Computed values

crystal  space group  case  theory  theoretical band gap [eV]  lab value
YBiHf2O8  P1  -  DD-r²SCANH with spin-orbit coupling  3.52  -
MgMoN2  P63/mmc  +3% shear strain between [11-20] and [0001]  DD-RSH-CAM  1.25  -
HgVS2  Pmc21  spins ferromagnetic  HISS  0.00  -
CdAs2  I4122  -  HSE06  1.00  band gap = 1.0 eV (298 K)
LaCm4N5  I4  -  HSE06  0.00  -
AgNiPS4  C2  -  r²SCAN+rVV10  0.57  -
garnet-type Li3Y3Te2O12  -  -  HSE06  5.44  -
ordered AgAlSe1.5S0.5  C2  -  GW (G₀W₀@r²SCAN)  2.81  -
marshite (CuI)  -  on the r2SCAN+rVV10 structure  r²SCAN0  3.72  band gap = 3.0 eV
Ag2CrO4  Pnma  -  HSE06  2.48  band gap = 1.8 eV (295 K, optical absorption edge)
CdGaSbS  R3m  -1.6% biaxial strain in the (11-20) plane  HSE03  0.71  -
Ca2MnCr2O8·2H2O  P-1  -  HSE06  2.32  -
Pd4NiIn5  P4/mmm  (110) facet, 4.5 Å film  r²SCAN+rVV10  0.00  -
NaPb3  Pm-3m  -  r2SCAN  0.00  band gap = 0 eV (cubic, a metal, no gap)
RbK2Cu3P2  R-3m  +1.5% uniaxial strain along [11-20]  HSE06  2.05  -
KFe3(HAsO4)2(AsO4)2  C2/c  -  HSE06  3.92  -